Within r2SCAN, KV3O8 [P21/m, no. 11] is found to have an E_hull of 0.0 meV atom⁻¹, an atomization energy per atom of 5.66 eV/atom and a calculated density of 3.32 g/cm3.

Within r2SCAN, Ti2PTe [R3m] is found to have a principal component of the electric field gradient at the phosphorus site of 0.75 ×10²¹ V/m², an electric field gradient asymmetry η at the phosphorus nucleus of 0.00, a principal component of the electric field gradient at the tellurium site of 5.79 ×10²¹ V/m² and an electric field gradient asymmetry η at the tellurium nucleus of 0.00.

Within r2SCAN, CdZn2F6 [P42/mnm, no. 136] is found to have a bulk modulus of 105 GPa.

the titanium diselenide/1L bismuth oxyiodide junction was studied in r²SCAN+rVV10, where its work of adhesion W_adh for rigid separation equals 0.227 J/m², its interfacial separation d_int equals 3.568 Å, its work function Φ of the contact equals 5.521 eV and its vacuum level with the sheet relative to that without it equals -0.126 eV.

In experiments on Ga2Te3 (F-43m), the formation enthalpy is -193 kJ/mol, or -0.40006 eV/atom (298 K, calorimetry) and the cohesive energy is 3.04 eV per atom (heats of formation). Ga2Te3 [Imm2, no. 44] was studied in the RPA on formation and cohesion (on r²SCAN's orbitals), where its E_f (RPA) equals -0.40 eV/atom and its cohesive energy E_coh from ACFDT-RPA equals 2.82 eV/atom.

C13H15NO6 [P-1] was studied in r²SCAN+rVV10, where its H–O nearest-neighbor distance equals 1.01 Å, its H–N nearest-neighbor distance equals 1.03 Å, its C–H nearest-neighbor distance equals 1.08 Å, its C–O nearest-neighbor distance equals 1.22 Å and its C–C nearest-neighbor distance equals 1.33 Å.

the perovskite gadolinium scandate (110)/pyroxene-type BiGaO3 (010) heterointerface was studied in r²SCAN+rVV10 with HSE06 band edges (remark: 4f levels left out), where its valence band lineup (GdScO3 measured from BiGaO3) equals -0.71 eV and its conduction band lineup (GdScO3 measured from BiGaO3) equals 2.63 eV.

Within r2SCAN, Sc3NiGa3 [C2/m] is found to have an occupation n_3d per Sc atom of 1.7, a barycentre of the filled part of the Sc 3d band referenced to the Fermi energy of -1.60 eV, an occupation n_3d per Ni atom of 8.8, a barycentre of the filled part of the Ni 3d band referenced to the Fermi energy of -1.97 eV, an occupation n_4s per Ga atom of 1.2 and a barycentre of the filled part of the Ga 4s band referenced to the Fermi energy of -6.52 eV.

BaTe2 [Pnma, no. 62] was studied in r²SCAN with spin–orbit coupling (remark: The undoped crystal's own electrons and holes change the coefficient by 10 μV/K or more up to 10¹⁸ per cm³ at 600 K and up to 10¹⁹ at 900 K, and the second set's often at heavier doping and lower temperature too. Those values, of which some even have their sign reversed, hang on the gap, and on giving electrons and holes the same relaxation time. r2SCAN usually makes a gap too narrow. HSE06 gives these bands a gap of 0.76 eV), where its σ/τ (undoped, 300 K) equals 5.8e-05 ×10¹⁸ per Ω m s, its σ/τ (undoped, 600 K) equals 0.041 ×10¹⁸ per Ω m s and its σ/τ (undoped, 900 K) equals 0.41 ×10¹⁸ per Ω m s.

As measured, LiMgPdSn (F-43m) has a volume of 16.54 Å³/atom (diffraction). LiMgPdSn [P-42m, no. 111] was studied in PBEsol, where its volume equals 16.8 Å^3/atom.

Hf3Cu4Si4 [Immm, no. 71] was studied in r2SCAN, where its percent change in lattice parameter a per 1% change in volume equals 0.30, its percent change in lattice parameter b per 1% change in volume equals 0.38 and its linear strain along c (%) per 1% increase in volume equals 0.32.

MgFe2 [P63/mmc, no. 194] was studied in r2SCAN, where its avg. Bader charge (Mg) equals 1.55 e and its avg. Bader charge (Fe) equals -0.78 e.

NiRh4 [R-3m] was studied in r2SCAN, where its d ln M/d ln V equals 2.37 and its bulk modulus B equals 261 GPa.

A neutral La vacancy (next to 2 Pt, 1 Rh and 3 Te) in La4RhPtTe2 [P2/m, no. 10] (pure-element reservoirs, 32-atom supercell) was studied in HSE06 (remark: doubtful: it includes the strain energy of another functional's geometry), where its formation enthalpy equals 3.62 eV.

Within optPBE-vdW, SrCaRh4Sn4 [Cmmm] is found to have an E_f of -0.58 eV/atom.

Within PBEsol, Ba2Cu4Sn3Bi [P-4m2, no. 115] (biaxial ε_∥ = -2%, (100) plane) is found to have a strain-induced change in total energy of 6.242 meV atom⁻¹ and an average in-plane stress (tensile positive) of -2.171 GPa.

Within r2SCAN, AgSO3 [P21/c, no. 14] is found to have a stiffness matrix element C46 of 1.3 GPa.

Within r2SCAN, Sc6BiAs2Se3 [C2/m, no. 12] is found to have an As quadrupolar coupling constant C_Q (absolute value) of 4.58 MHz and a highest NQR transition frequency for As of 2.60 MHz.

Within HSE06, Mg2CdZn2Se5 [Imm2, no. 44] is found to have a clamped-ion dielectric permittivity ε(∞) of 5.26, a n of 2.29, a birefringence of 0.017, a reflectance in the transparent region below the gap of 0.154 and an electronic polarizability of 35.0 Å³ per formula unit.

a fcc copper (110) contact on orthorhombic molybdenum trioxide (100) was studied in r²SCAN+rVV10 with HSE06 band edges (remark: this method failed a lab check: a barrier's change between two metals on one substrate), where its n-type Schottky barrier height equals 0.265 eV and its p-type Schottky barrier height equals 2.94 eV.

Al5P3Se3 [Pmm2, no. 25] was studied in r²SCAN+rVV10, where its E_f equals -0.84 eV/atom.

Within r²SCAN+rVV10 and r²SCAN, PtP2O6F2 [P-3, no. 147] is found to have an electron Fröhlich coupling constant of 4.11, a hole Fröhlich coupling constant of 3.40 and an average longitudinal optical (LO) phonon energy of 94 meV.

Within r²SCAN+rVV10, CH3NH3InI3 [Pm, no. 6] is found to have a DOS(E_F) of 0.086 per eV per atom.

Within r²SCAN+rVV10 and r²SCAN, ordered Mg0.5Hg0.5Se [Pmn21, no. 31] is found to have a position of the strongest Raman peak of 64 cm⁻¹, a percent of the area under the Raman spectrum due to the strongest band of 44, a Raman efficiency of the strongest peak of 1100 ×10⁻⁹ per cm per sr, a Raman scattering efficiency dS/dΩ summed over all modes of 2500 ×10⁻⁹ per cm per sr and a ⟨ε_∞⟩ of 6.72.

Within r²SCAN+rVV10, TaNb2Te6 [Cm] is found to have a Ta 5d partial density of states at the Fermi level per eV per Ta atom of 0.49, a Nb 4d partial density of states at the Fermi level per eV per Nb atom of 0.73, a Te 5s partial density of states at the Fermi level per eV per Te atom of 0.010 and a Te 5p partial density of states at the Fermi level per eV per Te atom of 0.20.

Sc4AgNi2Mg [R-3m, no. 166] was studied in BEEF-vdW, where its volume equals 18.7 Å^3/atom.

C22H24O8 [P-1, no. 2] was studied in r²SCAN+rVV10 shifted to the HSE06 gap, where its long-wavelength refractive index equals 1.73, its clamped-ion dielectric permittivity ε(∞) equals 2.98, its real part of the complex refractive index at 589 nm equals 1.77, its birefringence Δn at long wavelengths equals 0.286, its birefringence Δn at 589 nm equals 0.328 and its V-number equals 25.

MnGaAlO4 [Cmcm, no. 63] was studied in r²SCAN+U, where its electron effective mass m* equals 0.36 m0.

Ca3PCl3 [Cmmm, no. 65] was studied in PBEsol, where its static dielectric constant equals 10.3.

BaRuRhP2 [I-4m2, no. 119] was studied in r2SCAN, where its unscreened Drude ħω_p equals 3.49 eV, its minimum unscreened ħω_p over polarizations equals 2.17 eV, its lowest plasmon energy equals 13.60 eV, its solar absorptance of an opaque sample equals 56 %, its T_lum (film thickness 10 nm) equals 33 % and its hyperbolic spectral bandwidth Δ(ħω) equals 0.00 eV.

Within r2SCAN, HfAu3 [Pmmn, no. 59] is found to have a hyperbolic spectral bandwidth Δ(ħω) of 0.00 eV and an interband ε_2 averaged over 800–2500 nm of 28.

Within r2SCAN, RbBiMo2O8 [P21/c, no. 14] is found to have a c-axis electron effective mass of 1.0 m0, an electron effective mass along [010] of 10 m0 and an electron effective mass perpendicular to the bc plane of 47 m0.